First-principles data

LiSiBO4 [I-4, no. 82] by hybrid DFT (HSE06) → calculated smallest direct band-gap energy Eg,dir 9.00 eV, ρ_calc 2.77 g/cc, formation energy ΔEcp relative to the most competing phases 66 meV/atom
WZnN2 [P63/mmc, no. 194] by hybrid DFT (HSE06) → calculated smallest direct band-gap energy Eg,dir 2.38 eV, ρ_calc 11.79 g/cc, formation energy ΔEcp relative to the most competing phases 12 meV/atom
valentinite (Sb2O3) by hybrid DFT (HSE06) → calculated smallest direct band-gap energy Eg,dir 3.00 eV; vs measured: optical gap 3.32 eV (taking the transition as direct, at an unstated temperature, by diffuse reflectance, on a powder)
PbBiTe4 [P-3m1] by hybrid DFT (HSE06) → calculated smallest direct band-gap energy Eg,dir 0.77 eV
Mn3Br8 [C2/m, no. 12] by hybrid DFT (HSE06) → calculated smallest direct band-gap energy Eg,dir 1.02 eV
alpha-VNaO3 by hybrid DFT (HSE06) → calculated smallest direct band-gap energy Eg,dir 4.90 eV; vs measured: band gap 3.1 eV (powder, 295 K, diffuse reflectance)
VIBr [Imma, no. 74] by r²SCAN+U → calculated smallest direct band-gap energy Eg,dir 2.78 eV
SnCoLi2O4 [P2/c, no. 13] by r²SCAN+U → calculated smallest direct band-gap energy Eg,dir 2.76 eV
ZrGeTe3Se [Pnma, no. 62] by hybrid DFT (HSE06) → calculated smallest direct band-gap energy Eg,dir 1.08 eV, bandgap calculated with spin–orbit coupling (SOC) 0.97 eV
MgCN2 [R-3m, no. 166] by hybrid DFT (HSE06) → calculated smallest direct band-gap energy Eg,dir 5.94 eV
V2Cd2O7 [C2/m, no. 12] by DFT (r2SCAN) → calculated smallest direct band-gap energy Eg,dir 3.07 eV
ScCsO2 [C2/c, no. 15] by DFT (r2SCAN) → calculated smallest direct band-gap energy Eg,dir 3.35 eV
OsLa2LiO6 [C2/m, no. 12] by hybrid DFT (HSE06) → calculated smallest direct band-gap energy Eg,dir 2.60 eV, ρ_calc 7.74 g/cc
MnSr2LiH6 [P-3m1, no. 164] by hybrid DFT (HSE06) → calculated smallest direct band-gap energy Eg,dir 3.20 eV
Ta4Cs2O11 [P3m1, no. 156] by DFT (r2SCAN) → calculated smallest direct band-gap energy Eg,dir 3.46 eV
NaInS [P4/nmm] by DFT (r2SCAN) → calculated smallest direct band-gap energy Eg,dir 0.63 eV
Ba3RhC3N3 [P63/m, no. 176] by hybrid DFT (HSE06) → calculated smallest direct band-gap energy Eg,dir 1.54 eV
SnCu2Cs2Te4 [C222, no. 21] by hybrid DFT (HSE06) → calculated smallest direct band-gap energy Eg,dir 0.83 eV
Sr2CsCl5 [I4/mcm, no. 140] by r²SCAN+rVV10 → calculated smallest direct band-gap energy Eg,dir 5.93 eV
TiCuLa2O6 [P21/m, no. 11] by DFT (r2SCAN) → calculated smallest direct band-gap energy Eg,dir 1.30 eV
Ti2CaBaO6 [R3m, no. 160] by hybrid DFT (HSE06) → calculated smallest direct band-gap energy Eg,dir 3.86 eV
Cs3Sb7 [R-3, no. 148] by hybrid DFT (HSE06) → calculated smallest direct band-gap energy Eg,dir 1.48 eV
Re3N3F14 [P1] by DFT (r2SCAN) → calculated smallest direct band-gap energy Eg,dir 1.33 eV
rock-salt NaF [Fm-3m] by hybrid DFT (HSE06) → calculated smallest direct band-gap energy Eg,dir 8.73 eV; vs measured: band gap 11.5 eV